Calculations on Mg6 O8 Ru1 (space group No. 225) with DFT-r2SCAN yield a bulk modulus of 145 GPa.

With DFT-r2SCAN, we obtain for Ca2 Cu3 Si1 (space group No. 194) a bulk modulus of 77 GPa.

With r2SCAN+rVV10, Reuss's bound, as under hydrostatic pressure, we obtain for alpha-quartz-type GaAsO4 (space group No. 152) a bulk modulus of 39 GPa.

With DFT-PBEsol, we obtain for CaZn4O5 (space group C2/m) a bulk modulus of 157 GPa.

Calculations on Al3 Fe1 Ti2 (space group No. 194) with DFT-r2SCAN yield a bulk modulus of 126 GPa.

Experimentally, Ag2CrO4 (Pnma) has a bulk modulus of 52 GPa (powder, 295 K, X-ray diffraction in a diamond-anvil cell to 3.5 GPa). With DFT-r2SCAN, we obtain for Ag2CrO4 (space group Pnma) a bulk modulus of 66 GPa.

With DFT-r2SCAN, we obtain for Lu2CoRuGa2 (space group Pmc21) a bulk modulus of 107 GPa.

With DFT-r2SCAN, we obtain for Al1 Zn4 Zr5 (space group No. 123) a bulk modulus of 113 GPa.

Calculations on C3 Mo4 Ta1 V1 (space group No. 156) with DFT-PBEsol yield a bulk modulus of 274 GPa.

With PET-OMAD-S (machine-learned potential), we obtain for Ag1 As1 Ca1 Sr1 (space group No. 216) a bulk modulus of 43 GPa.

With DFT-r2SCAN, we obtain for Al4 Sc1 W2 (space group No. 139) a bulk modulus of 157 GPa.

Calculations on C2 Si1 V5 (space group No. 140) with DFT-r2SCAN yield a bulk modulus of 255 GPa.